{"compound": "Zn3InGaO6", "space_group": "R3m", "system": "at 300 K", "method": "r²SCAN", "median mean free path of heat carriers [nm]": 130, "median group velocity of heat-carrying phonons [km s⁻¹]": 2.8, "median phonon lifetime (heat-carrying modes) [ps]": 40}
{"compound": "Mn-Ni compound MnNi7", "space_group": "R-3m, no. 166", "method": "GGA-PBEsol", "B0 [GPa]": 215}
{"compound": "C6H14O6", "space_group": "P21, no. 4", "method": "r2SCAN+rVV10", "mean Bader charge on carbon atoms [e]": 0.52, "mean Bader charge on hydrogen atoms [e]": 0.30, "mean Bader charge on oxygen atoms [e]": -1.21}
{"compound": "La-Al-Sn compound La3Al2Sn2", "space_group": "Immm, no. 71", "method": "r²SCAN", "ΔHf [eV per atom]": -0.8}
{"compound": "β-Y2Si2O7", "space_group": "C2/m", "system": "interstitial C", "method": "r2SCAN, against HSE06's band edges", "donor ionization energy ΔED from the conduction band edge [eV]": 3.38, "acceptor level above the VBM [eV]": 4.05, "trap depth of the deepest defect level, relative to the nearest band edge [eV]": 3.22}
{"compound": "La5Se5S2", "space_group": "C2/m", "method": "r2SCAN+rVV10", "C46 [GPa]": -4.2}
{"compound": "BaSrCu3CmO7", "space_group": "Pmm2, no. 25", "method": "r²SCAN", "remark": "One compound that might be among its lowest competing phases, Ba8Sr2Cu15Cm5O35 (structure by analogy, space group Pmm2, with 65 atoms in its primitive cell), went uncalculated, so the energy above the hull may be too low", "distance to the convex hull [meV per atom]": 21}
{"compound": "rubidium potassium thallium iodide Rb2KTlI4", "space_group": "P2/m, no. 10", "system": "+2.4% uniaxial strain along [100]", "method": "HSE06", "computed smallest direct gap [eV]": 4.308}
{"compound": "Ti3Ir/HfO2 stack", "method": "r2SCAN with HSE06 band edges", "remark": "a learned potential made the glass; doubtful", "Schottky barrier to the valence band [eV]": 4.33}
{"compound": "cesium lanthanum uranium selenide Cs2LaUSe4", "space_group": "P2/m, no. 10", "method": "r2SCAN+rVV10", "effective valence band density of states (300 K) [per cm³]": 9.7e+19, "E(VB) − E(VB−1) in the spin channel of the valence-band maximum [eV]": 0.01, "energy separation between the spin-up and spin-down valence-band maxima [eV]": 2.19}
{"compound": "Fe2MnAl", "space_group": "P4/mmm", "method": "r²SCAN", "volume-normalized absorption cross section of a small nanosphere in water (400–700 nm) [μm²/μm³]": 16, "volume-normalized absorption cross section of a small nanosphere in water (700–1350 nm) [μm²/μm³]": 4.0}
{"compound": "Rb2PbCl6", "space_group": "Fm-3m", "method": "r2SCAN+SOC", "cell volume per atom [Å³/atom]": 30, "measured": "volume 29.46 Å³/atom (diffraction)"}
{"compound": "Pd-Zn-Al compound Pd2ZnAl", "space_group": "Fm-3m, no. 225", "method": "r²SCAN", "ΔHf [eV per atom]": -0.7}
{"compound": "Zr(C2O4)(OH)2", "space_group": "C2/c, no. 15", "system": "(11-1) slab, outermost layer H, subsurface O, from the bulk band edges", "method": "r²SCAN", "conduction band minimum below the vacuum level [eV]": 3.6}
{"compound": "barium lanthanum tantalum oxide Ba2LaTaO6", "space_group": "C2/m, no. 12", "system": "electrons in the conduction band", "method": "r2SCAN + SOC", "(S²σ/τ)_max at T = 300 K subject to abs(S) ≥ 100 μV/K [×10¹⁰ W/(m K² s)]": 14}
{"compound": "La4AsSe3", "space_group": "R-3m", "method": "r²SCAN", "cell volume per atom [Å³/atom]": 29}
{"compound": "alpha-KHF2", "space_group": "I4/mcm", "system": "interstitial K", "method": "r2SCAN with HSE06 band edges", "trap level Et − Ev (0/+) [eV]": 9.18, "trap depth Ec − Et (0/+) [eV]": 0.22}
{"compound": "holmium rhodium germanide HoRh2Ge2", "space_group": "I4/mmm, no. 139", "method": "r²SCAN", "cell volume per atom [Å³/atom]": 17}
{"compound": "strontium palladium oxide SrPd4O8", "space_group": "R-3m, no. 166", "system": "+3% biaxial strain in the (0001) plane, other dimensions held", "method": "PBEsol+DMFT", "largest screened d-shell local moment in the paramagnetic phase [μB]": 1.529, "highest instantaneous on-site magnetic moment of the d electrons [μB]": 1.657}
{"compound": "Li-Mg-Pt-Al compound LiMgPtAl", "space_group": "F-43m, no. 216", "system": "(331) slab", "method": "GGA-PBEsol", "surface formation energy [J/m²]": 1.2}
{"compound": "NbFe3Ni12", "space_group": "P4/mmm", "method": "r²SCAN", "Nb-site Vzz [×10²¹ V/m²]": 0.85, "asymmetry parameter of the electric field gradient at Nb": 0.00, "Nb quadrupolar coupling magnitude [MHz]": 6.59, "Nb NQR frequency ν_NQR (highest line) [MHz]": 1.10}
{"compound": "Co5NiAg2", "space_group": "Cm", "method": "GGA-PBEsol", "density of states within about 0.4 eV of the Fermi energy [states/eV per atom]": 1.050, "spin polarization near the Fermi level [%]": -67.17, "highest spin moment of any atom [μB]": 1.698}
{"compound": "In4Al2PSb5", "space_group": "P3m1, no. 156", "system": "-3% biaxial strain in the (0001) plane", "method": "r²SCAN", "minimum optical phonon frequency ω_min at the Γ point (imaginary modes negative) [cm-1]": 24.15}
{"compound": "LiBiGe3Te5", "space_group": "R3m, no. 160", "method": "r2SCAN + SOC", "valence-band spin splitting [meV]": 160, "conduction-band spin splitting Δc [meV]": 0.00, "spin-splitting coefficient αCB [eV Å]": 0.22}
{"compound": "RbKSiTe2S", "space_group": "C2/m", "method": "r2SCAN+rVV10", "ΔHf [eV per atom]": -1.0}
{"compound": "niobium molybdenum oxide Nb2MoO6", "space_group": "P21/c, no. 14", "method": "r²SCAN", "maximum local moment m_max [μB]": 0.90, "μ0M [T]": 0.00, "energy change from FM to the most stable non-FM ordering [meV per magnetic atom]": -127}
{"compound": "Ti(0001) in contact with Ta-ended TaN(0001) (ε-TaN type)", "method": "r2SCAN+rVV10", "remark": "this method failed its lab check", "work of separation [J/m²]": 5.36, "work of adhesion (capped at twice the metal surface energy) [J/m²]": 4.81, "equilibrium contact angle [degrees]": 0}
{"compound": "strontium scandium oxide Sr3Sc2O6", "space_group": "I4/mmm, no. 139", "system": "+2.4% biaxial strain in the (001) plane, other dimensions held", "method": "vdW-DF3-opt1", "strain energy per atom [meV per atom]": 13.80, "mean in-plane stress (negative in compression) [GPa]": 6.119}
{"compound": "chalcopyrite CuBS2", "system": "+3% uniaxial strain along [001]", "method": "PET-MAD-S 1.6+D3(BJ) (machine-learned potential)", "strain energy per atom [meV per atom]": 4.562, "uniaxial tensile stress (negative in compression) [GPa]": 3.554}
{"compound": "IrAsTe", "space_group": "Pca21, no. 29", "system": "(010) slab, 6.2 Å film", "method": "HSE06+BSE", "binding energy of the lowest Q = 0 exciton [eV]": 0.385, "excitation energy of the lowest-lying bright excitonic state [eV]": 1.145}
{"compound": "WC-type HfS", "space_group": "P-6m2", "method": "r²SCAN", "Hf-site Vzz [×10²¹ V/m²]": 5.31, "asymmetry parameter of the electric field gradient at Hf": 0.00, "Hf quadrupolar coupling magnitude [MHz]": 433, "Hf NQR frequency ν_NQR (highest line) [MHz]": 92.8, "S-site Vzz [×10²¹ V/m²]": 1.58, "asymmetry parameter of the electric field gradient at S": 0.00}
{"compound": "Nb3Mo4", "space_group": "I4/mmm", "method": "r²SCAN", "smallest molybdenum–molybdenum separation d_min [Å]": 2.72, "Nb–Mo nearest-neighbor distance [Å]": 2.77}